Calculated properties

Task: estimate the r2SCAN result for tetragonal BaCuSn(100) surface (P4/nmm) (slab thickness = 11.7 Å) (remark: doubtful).
Answer: DOS within ~0.2 eV of E_F 0.483 states/eV per atom

Q: What does r2SCAN with HSE06 band edges give for a Zn-on-Ba antisite defect (ZnBa) in monoclinic BaZn₂(AsO₄)₂ (P2₁/c) (in the growth limit that most favours this defect)?
A: The formation energy ΔE_f with the Fermi level at the center of the bandgap is 1.44 eV.

Task: estimate the r2SCAN result for orthorhombic AgGaSeS(102) surface (I2₁2₁2₁).
Answer: specific surface energy 0.43 J/m²

Task: estimate the MS-PBEl result for rhombohedral Nb₂RuMo₄ (R3m).
Answer: DOS within ~0.2 eV of E_F 0.703 states/eV per atom

Q: What does PBEsol+DMFT give for V2CSi (Pmn21)?
A: The largest screened d-shell local moment in the paramagnetic phase is 0.115 μB, the largest unscreened (instantaneous) d-shell local moment is 1.789 μB and the m*/m_band is 1.207.

Task: estimate the HSE06 result for SrCa3Mg2Ir2O12 (Pn-3).
Answer: calculated band-gap energy 1.52 eV

Q: What does r2SCAN+U give for trigonal CrHfSnO₆ (P3̄1c)?
A: The magnetic moment on the chromium atom is 1.75 μB.

Q: What does r2SCAN+rVV10 give for wurtzite indium(III) arsenide?
A: The rate of change of the band gap with pressure is 89.0 meV/GPa, the calculated dE_g/d ln V is -5.32 eV, the calculated direct-gap volume deformation potential a_V is -5.32 eV and the B is 59.8 GPa.
Experimentally, InAs (F-43m) has a pressure slope of the gap of 100 meV/GPa (direct gap) and a bulk modulus of 57.9 GPa (from measured elastic constants).

Q: What does r2SCAN give for rhombohedral SnTa(PO₄)₃ (R3c)?
A: The mean optical dielectric constant is 2.85.

Q: What does r2SCAN+rVV10 give for rhombohedral Ni₃Se₂(101̄1) grown on hexagonal BN(0001)?
A: The shortest film–substrate distance is 3.35 Å and the potential step due to the interface dipole is 0.35 eV.

Task: estimate the SevenNet-l3i5 (machine-learned potential) result for Mg6InSn (P4/mmm).
Answer: min. optical phonon freq. at Γ (imag. as negative) 53.10 cm⁻¹

Q: What does DD-r2SCANH with spin-orbit coupling give for rhombohedral LiGe₃SbTe₅ (R3m)?
A: The calculated band-gap energy is 0.70 eV.

Q: What does r2SCAN give for monoclinic Na₃Bi₂ScO₆ (C2/m)?
A: The formation energy is -1.94 eV atom⁻¹.

Q: What does r2SCAN give for tetragonal Sr₂Ca₂P₂O (I4/mmm) (for T = 600 K)?
A: The lattice thermal conductivity κ_L of an individual 100 nm crystallite along the a axis is 1.8 W/m·K, the κ_L along b in a single 100 nm grain is 1.8 W/m·K and the c-axis lattice thermal conductivity of a single 100 nm grain is 1.3 W/m·K.

Q: What does r2SCAN give for monoclinic LaYRh (P2₁/c)?
A: The B_0 is 55 GPa.

Task: estimate the r2SCAN result for monoclinic RhGeTe (P2₁/c).
Answer: shear modulus 73.4 GPa, Young's modulus of elasticity 182 GPa, Poisson's ratio σ 0.24, mass per unit volume 8.34 g/cm³, B 116 GPa and universal anisotropic index 0.50

Q: What does r2SCAN+rVV10 with HSE06 band edges give for I4/mmm In(101) on R-3m Bi2Se3(0001) (remark: this method failed a lab check: a barrier's change between two metals on one substrate)?
A: The E_F − E_v at the interface is 1.20 eV.

Task: estimate the r2SCAN+rVV10 result for amorphous Si37B35H28 at 2.081 g/cm³ (remark: a learned potential made the glass; this method failed its lab check; its conductivities tend to be low).
Answer: Allen–Feldman (AF) thermal conductivity at room temperature 0.525 W/m·K and α(300 K) 0.272 mm²/s

Q: What does HSE06 give for a Zr-on-Ta substitution (ZrTa) in amorphous Ta₂O₅ (remark: this method missed its lab check; a learned potential made the glass)?
A: The standard deviation of the site distribution of vertical levels for the 0 to -1 transition, referenced to the valence band top is 0.40 eV.

Q: What does r2SCAN shifted to the HSE06 gap give for TlAg3S2 (Pbcn)?
A: The refractive index n_a at 589 nm is 3.41, the real part of the refractive index for E ∥ b at 589 nm is 3.76 and the refractive index n_c at 589 nm is 3.95.

Task: estimate the HSE06+SOC result for electrons in BaCuSF (P4/nmm).
Answer: maximum PF/τ at 900 K with a Seebeck coefficient of at least 100 μV/K in magnitude 18 ×10¹⁰ W/(m K² s)

Task: estimate the r2SCAN result for cubic Co₂₁B₆Sb₂ (Fm3̄m).
Answer: imaginary dielectric function ε_2(633 nm) 21

Task: estimate the r2SCAN result for Ti2V3N5 (C2/m).
Answer: B_0 276 GPa

Task: estimate the r2SCAN result for cubic Na₂O (disodium oxide) (Fm3̄m) (for T = 300 K).
Answer: force from third-order IFCs as % of that from second-order IFCs at classical thermal displacements 23, four-phonon share of heat-carrying phonon scattering in per cent 12 and percentage contribution of tunneling to thermal conductivity 3

Task: estimate the r2SCAN result for orthorhombic La₃O₂N (Fddd).
Answer: main component V_zz of the EFG tensor at N -0.09 ×10²¹ V/m², EFG asymmetry parameter η at the N site 0.78, N quadrupolar coupling constant C_Q (absolute value) 0.044 MHz and highest N NQR frequency 0.042 MHz

Q: What does r2SCAN give for AgNbTeO6 (P-31c) (remark: has imaginary modes)?
A: The maximum imaginary frequency in the phonon spectrum (given as negative) is -17 cm⁻¹ and the maximum phonon frequency is 721 cm⁻¹.

Task: estimate the PBEsol result for cubic Ti₃Cu (Pm3̄n) (remark: doubtful: the average over energy may be far from the value at the Fermi level itself, and can even change the other way).
Answer: DOS within ~0.2 eV of E_F 1.260 states/eV per atom

Task: estimate the PET-MAD-S 1.6 (machine-learned potential) result for Cu3Au-type NbIr₃ (uniaxial [110] strain of +1%).
Answer: volume per atom 14.9 Å³ per atom
As measured, unstrained NbIr3 (Pm-3m) has a volume of 14.72 Å³/atom (diffraction).

Task: estimate the r2SCAN result for orthorhombic Ca₃Pd₄Ge₄ (Immm).
Answer: mean vibrational wavenumber of the Ca sublattice 147 cm⁻¹, mean vibrational wavenumber of the Pd sublattice 116 cm⁻¹ and mean vibrational wavenumber of the Ge sublattice 161 cm⁻¹

Task: estimate the HSE06 result for monoclinic Na₃Cr₂VO₆ (C2/m).
Answer: calculated band-gap energy 2.82 eV

Task: estimate the HSE06 result for monoclinic TlMg₂In₂Cl₇ (C2/m).
Answer: calculated band-gap energy 4.00 eV

Task: estimate the r2SCAN+rVV10 and r2SCAN result for tetragonal In₂SbP (I4̄2d).
Answer: mean optical dielectric constant 12.43